Within r²SCAN, AlLa3Si2 (space group Pnma) is found to have a volume per atom of 27 Å³ per atom.
CuMgBa (space group P-62m) was studied in r²SCAN, where its volume per atom equals 29 Å³ per atom.
Fe2TiO5 (space group C2/m) was studied in r²SCAN+U, where its volume per atom equals 13 Å³ per atom. In experiments on Fe2TiO5 (C2/c), the volume is 10.43 Å³/atom (diffraction).
SnTi3Mn2O12 (space group Cmmm) was studied in r²SCAN+U, where its volume per atom equals 10 Å³ per atom.
Within r²SCAN+U+rVV10, NiSiF6·6H2O (space group R-3) is found to have a volume per atom of 9 Å³ per atom.
BiAlS (space group Cmc2_1) ((001) in-plane biaxial strain of -2%) was studied in r²SCAN, where its volume per atom equals 27 Å³ per atom.
Within GGA-PBEsol, Cd4MgO5 (space group I4/m) ((100) in-plane biaxial strain of +2%) is found to have a volume per atom of 13 Å³ per atom.
Within HSE12+SOC, Ni2Ge (space group P63/mmc) is found to have a volume per atom of 11 Å³ per atom.
Os2Pa (space group C222_1) was studied in r²SCAN, where its volume per atom equals 18 Å³ per atom.
Within DFT-LDA, Zr2N2O (space group I4/mmm) is found to have a volume per atom of 17 Å³ per atom.
antiperovskite Na3OCl was studied in r²SCAN, where its volume per atom equals 18 Å³ per atom. As measured, it has a volume of 18.18 Å³/atom (diffraction).
Ga4N2PAs (space group I-42m) was studied in r²SCAN, where its volume per atom equals 16 Å³ per atom.
PtNi2 (space group P-1) was studied in r²SCAN, where its volume per atom equals 12 Å³ per atom.
PbSnO3 (lead metastannate) (space group Cmcm) was studied in r²SCAN, where its volume per atom equals 14 Å³ per atom. In the lab, PbSnO3 (Fd-3m) shows a volume of 15.39 Å³/atom (diffraction).
Within r²SCAN+rVV10, Sc8Rb3S12 (space group P2/m) is found to have a volume per atom of 23 Å³ per atom.
RhRbCs3O4 (space group Cm) was studied in HSE, where its volume per atom equals 24 Å³ per atom.
Within B1WC, AlCoVLi (space group F-43m) ((001) in-plane biaxial strain of -1.2%) is found to have a volume per atom of 11 Å³ per atom.
GaAlB2Sb4 (space group Cm) was studied in AM05, where its volume per atom equals 23 Å³ per atom.
PdIrGe (space group P4/nmm) was studied in r²SCAN, where its volume per atom equals 16 Å³ per atom.
ZrNi2P2 (space group I4/mmm) was studied in PET-OMat-S (machine-learned potential), where its volume per atom equals 13 Å³ per atom.
Within r²SCAN, USiSe (space group I4/mmm) is found to have a volume per atom of 22 Å³ per atom.
GaScCa2S5 (space group Cmc2_1) was studied in r²SCAN, where its volume per atom equals 21 Å³ per atom.
CuCoRu2W4 (space group Amm2) (+1% strain applied along the [001] axis) was studied in r²SCAN, where its volume per atom equals 14 Å³ per atom.
Within GFN1-xTB (tight binding), AlGa2AuAs4 (space group I-42m) is found to have a volume per atom of 23 Å³ per atom.
PuLaS3 (space group Pnma) was studied in r²SCAN, where its volume per atom equals 24 Å³ per atom.
TiZr2Pb3O9 (space group P3m1) was studied in r²SCAN, where its volume per atom equals 14 Å³ per atom.
Rh2Ca3Ge3O12 garnet was studied in r²SCAN, where its volume per atom equals 12 Å³ per atom.
Co2YGe4 (space group Pnma) was studied in r²SCAN, where its volume per atom equals 16 Å³ per atom.
Within PET-MAD-S 1.6 (machine-learned potential), Zn4Ra2AsP3 (space group Amm2) is found to have a volume per atom of 23 Å³ per atom.
GaPdLa (space group Imm2) was studied in r²SCAN+SOC, where its volume per atom equals 22 Å³ per atom.
Within r²SCAN+rVV10, AgCu3 (space group P-6m2) is found to have a volume per atom of 13 Å³ per atom.
Within HISS, Ir5Co3 (space group P4/mmm) (remark: doubtful: the cell isn't fully relaxed) is found to have a volume per atom of 14 Å³ per atom.